KBO2 in R-3c by r2SCAN => calculated minimum direct band gap 4.80 eV
Sr-Mg-Ga-Al compound SrMgGaAl2 in No. 44 by r2SCAN => stiffness matrix element C11 97.7 GPa, stiffness matrix element C12 28.5 GPa, stiffness matrix element C13 23.7 GPa, stiffness matrix element C22 104 GPa, stiffness matrix element C23 28.1 GPa, stiffness matrix element C33 116 GPa
ErTaIr6 in P4/mmm by r2SCAN => bulk elastic modulus 282 GPa
Co-Ni-Ga compound CoNiGa2 in No. 225 by r2SCAN => bulk elastic modulus 172 GPa
AsCNbTi in No. 187 by r2SCAN => Ti 3d contribution to N(EF) in states per eV per Ti atom 0.36, Nb 4d contribution to N(EF) in states per eV per Nb atom 0.47, C 2p contribution to N(EF) in states per eV per C atom 0.038, As 4s contribution to N(EF) in states per eV per As atom 0.012, As 4p contribution to N(EF) in states per eV per As atom 0.059
Hg2SSeTe2Zn2 in No. 35 by PET-OMAD-S (machine-learned potential) => lowest optical phonon frequency at Γ (imaginary shown as negative) 10.23 1/cm
ML ZrSe3 on a ZrTe2 electrode by r2SCAN+rVV10 => unrelaxed separation energy per unit area 0.261 J m-2, interlayer spacing at the contact 3.57 Å, work function Φ of the contact 5.02 eV, ΔE_vac on adding the sheet -0.0348 eV
cesium sodium manganese fluoride (Cs2NaMnF6) in No. 12 by r2SCAN+U => energy above hull (E_hull) 0.0 meV per atom, ρ 4.42 g/cm³
zirconium telluride (Zr5Te4) in No. 87, at 600 K by r2SCAN => frequency at 50% cumulative lattice thermal conductivity 46 1/cm, frequency at 90% cumulative lattice thermal conductivity 116 1/cm
Mo-Cr-Rh compound MoCrRh6 in No. 123 by r2SCAN + spin-orbit coupling => local orbital moment on Mo for spin quantisation along the c axis -0.005 μ_B
MnVS3 in P21/m by r2SCAN => calculated VBM–CBM gap 0.0 eV
titanium vanadium germanide (Ti3V3Ge5) in No. 12 by r2SCAN => D(EF) 0.43 per eV per atom
Pm-3m HoMg(100) on Pm-3m ScAl3(100) by r2SCAN+rVV10 => work of separation 2.57 J m-2, closest atomic contact across the interface 2.93 Å, work function difference (HoMg minus ScAl3) -1.36 eV
TaAs (001) on top of SnO2 (100) by r2SCAN+rVV10 => closest atomic contact across the interface 1.89 Å
Mn-Fe compound Mn7Fe in No. 225 by r2SCAN => calculated VBM–CBM gap 0.0 eV
B2EuS4 in No. 14 by r2SCAN => stiffness matrix element C11 91.3 GPa, stiffness matrix element C12 33.5 GPa, stiffness matrix element C13 31.1 GPa, stiffness matrix element C22 111 GPa, stiffness matrix element C23 31.1 GPa, stiffness matrix element C33 92.5 GPa
Hf-Fe-Pt compound Hf6FePt2 in No. 38 by r2SCAN => formation energy -0.5 eV per atom
Y-Pt-Au-Zn compound Y3Pt2AuZn3 in No. 189, (10-10)-oriented surface, 6.3 Å film by HSE06 => N(E) within ~0.2 eV of EF 0.515 states/eV per atom
magnesium zinc telluride (MgZn5Te6) in No. 156 by EV93 => calculated VBM–CBM gap 1.8 eV
silver rhenium chloride (Ag2ReCl7) in No. 15 by r2SCAN+rVV10 => number of 4d electrons per silver atom in filled states 9.8, EF-referenced center of mass of the occupied Ag 4d partial DOS -2.59 eV, number of 5d electrons per rhenium atom in filled states 4.9, EF-referenced center of mass of the occupied Re 5d partial DOS -3.67 eV, number of 3p electrons per chlorine atom in filled states 5.4, EF-referenced center of mass of the occupied Cl 3p partial DOS -3.18 eV
strontium bismuth oxide (SrBi2O4) in No. 12, Ni-for-Bi substitution, site 4i at 0.42 0 0.73 by r2SCAN+rVV10 with HSE06 band edges (remark: further charges may be stable) => (+1/0) CTL above the VBM 0.77 eV, (+1/0) CTL below the CBM 2.96 eV, (0/-1) CTL above the VBM 2.05 eV, (0/-1) CTL below the CBM 1.68 eV, (-1/-2) CTL above the VBM 3.45 eV
MnGe in P213 by r2SCAN => V/N 14 Å³/atom
Ca3AsN (100) on top of Ca3PN (110) by r2SCAN+rVV10 => work of separation 2.01 J m-2, closest atomic contact across the interface 2.36 Å, interfacial dipole -0.0432 eV
stannite-type CdCu2S4Sn, +2.4% uniaxial strain along [001] by PBE0 => calculated smallest direct gap 1.879 eV, strain energy 1.702 meV per atom, longitudinal stress in uniaxial tension (+) or compression (−) 1.091 GPa [measured: unstrained CdCu2S4Sn (I-42m): band gap = 1.45 eV]